Simulation summary

Crystal  Symmetry  System  observed  Method  Volume per atom [Å³ per atom]
HfVMo2N4  P3m1  -0.5% biaxial strain in the (0001) plane  -  DFT-PBEsol  9.8
Sr2CuO3  Immm  -2% biaxial strain in the (010) plane  unstrained Sr2CuO3 (Immm): volume 14.54 Å³/atom (diffraction)  PET-OMAD-S (machine-learned potential)  13.8
Zn2Ta2NF11  Cmme  -  -  DFT-HSE06  15.7
Mn3CoNiB5  Cmcm  -  -  DFT-r2SCAN  8.2
Ga2SSe2  Cm  -  -  DFT-r2SCAN  24.1
Ba3Y2P4  C2/c  -  -  DFT-r2SCAN  29.2
Pt3Rh3Mg4In2  Pmma  SL with (m, n) = (2, 2)  -  DFT-r2SCAN  15.7
Mg2PbGeAs4  I-4  -  -  SCAN+rVV10  26.5
Sc4TeSe5  C2  +1.2% uniaxial strain along [100]  -  DFT-r2SCAN  25.5
C7H7Br2N  P21/c  -  -  r2SCAN+rVV10  11.6
PdPtBe4  Pmn2_1  -  -  DFT-r2SCAN  10.3
C15H11BrO  P-1  -  -  r2SCAN+rVV10  10.1
V3(PO4)2  C2/m  -  -  r2SCAN+U  10.3
Mg2Zn2Se3Te  Cm  -  -  DFT-r2SCAN  26.0
α-lithium nitridoborate  -  -  volume 9.45 Å³/atom (diffraction)  DFT-r2SCAN  9.3
Pt3Se4  R-3m  -  -  rev-vdW-DF2  20.1
B2 LaAg  -  -  volume 26.58 Å³/atom (diffraction)  PET-OMat (a learned potential that was trained on PBE), at its own relaxed structure and not DFT's  28.2
CaNi2Ga3  P6/mmm  -  -  DFT-r2SCAN  15.8
PdIn2Br4Cl2  I4/mmm  -1% uniaxial strain along [001]  -  DFT (LDA)  25.1
magnesium hafnate  R3c  -  -  PBE0  11.4
Sc4FeAl  C2/c  -  -  DFT-r2SCAN  21.2
GdOs2GeSi  I4mm  -  -  DFT-r2SCAN  17.4
mu-Mo6Fe7  -  -  -  DFT-r2SCAN  13.3
Ag4InBi3Sb4  Pm  -  -  DFT-PBEsol  24.1
Rb2LiBi  Cmcm  ε_biax = +1% in the (001) plane  -  DFT-r2SCAN  42.1
Li3BiMnO6  C2  -  -  r2SCAN+U  10.8
Al2Zr2Zn  I4/mmm  -  -  DFT-PBEsol  17.8
B2 ruthenium monosilicide  -  -  -  DFT-r2SCAN  12.4
α-yttrium dicarbide  -  uniaxially strained by -2% along [110]  unstrained YC2 (I4/mmm): volume 13.95 Å³/atom (diffraction)  DFT (LDA)  12.8
MnNiCu2  I4/mmm  -  -  DFT-r2SCAN  11.8
cadmium(II) oxide  Pm-3m  -  CdO (Fm-3m): volume 12.95 Å³/atom (diffraction)  DFT-r2SCAN  12.2
Fe2PtPd4Ni5  Pm  ε_biax = +0.75% in the (001) plane  -  MACE-MPA-0 (machine-learned potential)  13.3